* tetragonal Mg-Ag-Au compound Mg2AgAu3 (#123): r2SCAN optical dielectric constant (real part, 633 nm) -25, imaginary permittivity ε″ at 633 nm 11
* monoclinic AlLiSe2O8 (#12): rMS-RPBEl (remark: doubtful: it relaxed to a cell whose proportions differ from the given one's by over 8%) electron band mass 0.66 m₀
* rock-salt silver chloride (#225): PBE rigidity modulus μ of the isotropic aggregate 6.88 GPa, E (polycrystalline average) 19.6 GPa, Poisson's ratio of a randomly oriented polycrystal 0.422, C11 52.4 GPa, C12 36.7 GPa, C13 36.7 GPa [measured: shear modulus 7.1 GPa, Young's modulus 19.99 GPa (single crystal), Poisson's ratio 0.41 (cerargyrite), C11 59.6 GPa (single crystal), C12 36 GPa (single crystal, 298 K)]
* tetragonal Ni-Rh-Al compound Ni2RhAl3 (#123): r2SCAN unscreened free-carrier plasma energy ħω_p 5.79 eV, lowest bare plasma energy over all polarisations 5.73 eV, first (lowest) plasmon energy 19.67 eV, plasmonic FOM (−Re ε/Im ε) at 633 nm 0.34, percentage of solar radiation absorbed by an opaque slab 40 %, visible transmittance T_vis at a film thickness of 10 nm 42 %
* triclinic IrP3O9 (#2), at 300 kelvin: r2SCAN 50% thermal conductivity accumulation frequency at 100 nm grain size 72 1/cm, 90% thermal conductivity accumulation frequency at 100 nm grain size 235 1/cm
* monoclinic gadolinium tungsten nitride GdWN3 (#11): r²SCAN shifted to the HSE06 gap lowest photon energy with direct absorption coefficient α_dir ≥ 1 μm⁻¹ 2.88 eV, calculated excess of the optical onset over the energy gap 0.12 eV, lowest photon energy with direct absorption coefficient α_dir ≥ 10 μm⁻¹ 3.23 eV, linear absorption coefficient (direct transitions, 589 nm) 0.00 per μm, maximum theoretical PV efficiency for a 0.5-micrometer-thick absorber (direct absorption only) 5.7 %
* Fm-3m LiI(110) on P63/mmc BaAgSb(11-20), fit 3: r²SCAN+rVV10 with HSE06 band edges ΔEv (LiI relative to BaAgSb) -3.06 eV, ΔEc (LiI relative to BaAgSb) 1.55 eV
* rhombohedral lithium rhodium osmium oxide Li2RhOsO6 (#146): HSE06 calculated band gap 0.0 eV
* Ca2Pd4ZnSn3 (P-4m2): r2SCAN (ρλ)_max (worst transport axis) 20.7 ×10⁻¹⁶ Ω m²
* cubic Sc-Cu-In compound Sc2CuIn (#225): r2SCAN 3d-projected local density of states at the Fermi level per eV per scandium atom 0.93, 3d-projected local density of states at the Fermi level per eV per copper atom 0.11, 5s-projected local density of states at the Fermi level per eV per indium atom 0.006, 5p-projected local density of states at the Fermi level per eV per indium atom 0.11
* triclinic calcium lead copper fluoride Ca2PbCuF8 (#2): r²SCAN+U Cu magnetic moment 0.79 μ_B
* tetragonal Ti-Nb-Pd compound TiNbPd (#129): r2SCAN ε2 at 3 eV excluding the intraband (Drude) term 19, ε2 at 5 eV excluding the intraband (Drude) term 12
* orthorhombic SnGeO4 (#65), hole-type charge carriers: HSE06+SOC S at carrier concentration 1e+18 cm⁻³ and T = 600 K 633 uV/K, S at carrier concentration 1e+19 cm⁻³ and T = 600 K 436 uV/K, S at carrier concentration 1e+20 cm⁻³ and T = 600 K 244 uV/K, S at carrier concentration 1e+21 cm⁻³ and T = 600 K 93 uV/K
* orthorhombic barium metatantalate (#51), electron carriers: r²SCAN+SOC S at carrier concentration 1e+18 cm⁻³ and T = 300 K -547 uV/K, S at carrier concentration 1e+19 cm⁻³ and T = 300 K -349 uV/K, S at carrier concentration 1e+20 cm⁻³ and T = 300 K -162 uV/K, S at carrier concentration 1e+21 cm⁻³ and T = 300 K -32 uV/K
* LaSc2InN4 (I4/mmm): PET-OMAD-S (machine-learned potential) formation energy per atom -1.1 eV per atom
* tetragonal titanium aluminide (#123): PBEsol formation energy per atom -0.1 eV per atom [measured: TiAl (L10 (γ), P4/mmm): formation enthalpy -75.3 kJ/mol (298 K)]
* triclinic C11H16O5 (#2): r²SCAN+rVV10 shifted to the HSE06 gap long-wavelength refractive index 1.60, ion-clamped dielectric constant 2.55, index of refraction n for 589 nm light 1.61, Δn (long-wavelength limit) 0.076, Δn(589 nm) 0.080, Abbe no. 65
* clinopyroxene MnCaSi2O6: r²SCAN+U average linear TEC at T = 100 K 4.5 ppm/K, average linear TEC at T = 200 K 7.4 ppm/K, average linear TEC at T = 300 K 8.7 ppm/K, average linear TEC at T = 400 K 9.4 ppm/K, average linear TEC at T = 500 K 9.8 ppm/K, average linear TEC at T = 700 K 10.3 ppm/K
* rhombohedral iron tin sulfide Fe3Sn2S2 (#166): r2SCAN plasma energy ħω_p 3.95 eV, r.m.s. Fermi speed 4.81 ×10⁵ m/s, ρλ 19.4 ×10⁻¹⁶ Ω m², ωp,min 3.64 eV, maximum plasma frequency 4.10 eV, ρλ along the most favorable axis 17.4 ×10⁻¹⁶ Ω m²
* C5H5Br3GaN (P21/c): PET-MAD-S 1.6+D3(BJ) (machine-learned potential) mean atomic volume 16 Å³/atom [measured: volume 16.45 Å³/atom (123 K, diffraction)]
* trigonal vanadium tungsten aluminum carbide V3WAl2C2 (11-20) surface (#156), 5.8 Å thick film: r²SCAN+SOC (remark: doubtful: it includes the strain energy of another functional's geometry) γ_surf 2.9 J m-2
* trigonal SiO2(01-11)/CsCuO(100) junction: r²SCAN+rVV10 minimum interfacial distance 1.61 Å
* cubic barium titanate (#221): r2SCAN shortest Ti–O bond length 2.00 Å, shortest Ba–O bond length 2.82 Å
* monoclinic KF·4H2O (#14): r²SCAN+rVV10 bulk modulus B0 23 GPa